First-principles data

Rb2In2(Te4O10)(TeO3)2 [P-1]
functional: PBEsol
unit-cell parameter a: 5.780 Å
lattice parameter b: 7.569 Å
c lattice constant: 11.080 Å
unit cell angle ∠(b, c): 78.92 degrees
β: 89.71 degrees
unit-cell parameter γ: 71.61 degrees

ScWN3 [P21/m], substitutional oxygen impurity at the nitrogen site, site 2e at 0.21 0.25 0.61
functional: r²SCAN with HSE06 band edges
ZPL energy for hole capture by the 0 charge state: 2.17 eV
E_rel (h⁺ capture at q = 0): 0.35 eV
average phonon energy for hole capture in charge state 0: 82 meV
lower bound on the HR factor for hole capture at charge 0: 4.3
classical nonradiative hole-trapping barrier (defect charge 0 before capture): 2.38 eV
PL peak position for radiative hole capture by the 0 charge state: 1.82 eV

MgAl2O4 [Cmcm], substitutional sulfur impurity at the oxygen site (next to 2 Al and 2 Mg), 1 in 40
functional: PBEsol
substitution energy: 5.80 eV

Li2MgSiSe4 [I-4]
functional: r²SCAN50
calculated lowest direct band-gap energy E_dir: 6.313 eV

CoNiRhSe4 [Cm]
functional: PBEsol
volume: 16.3 A^3/atom

ordered Sn0.5Ge0.5S [Pm]
functional: r²SCAN+rVV10
calculated lowest direct band-gap energy E_dir: 0.860 eV

a-Ge6In20Sb21Se53
functional: r²SCAN+rVV10
remark: a learned potential made the glass; this method failed its lab check; its conductivities tend to be low
Allen-Feldman thermal conductivity at 300 K: 0.205 W m⁻¹ K⁻¹
thermal diffusivity D at T = 300 K: 0.148 mm²/s

C6H5IO [P212121]
functional: r²SCAN+rVV10
volume: 12.0 A^3/atom
experiment: volume = 12.66 Å³/atom (208 K, diffraction)

Sc3Zr3IrTe2 [P-62m]
functional: r2SCAN
CIELAB lightness L*: 79
CIELAB a*: -2
CIE b*: 7
chroma C*: 7

Co4N [Pm-3m], neutral Co vacancy, site 1a at 0 0 0, Co-rich
functional: r2SCAN
E_form: 0.48 eV

ZrCoRuSn [F-43m]
functional: r2SCAN
formation energy: -0.46 eV per atom

SrMgZnGa2 [I-4m2], +1.5% biaxial strain in the (110) plane
functional: HSE06
calculated bandgap energy: 0.00 eV

NiPt [C2/m]
functional: r2SCAN
volume: 13.1 A^3/atom

Pd4Pt4In [I4/mmm]
functional: r2SCAN
electronic DOS at the Fermi energy: 1.00 per eV per atom

Li3TiV2O6 [P-1]
functional: r²SCAN+U
average Bader charge of Li: 0.90 e
average Bader charge of Ti: 2.29 e
average Bader charge of V: 1.70 e
average Bader charge of O: -1.40 e

Cu12Sb4S13 tetrahedrite
functional: vdW-DF2
magnetic moment: 0.06 μB per atom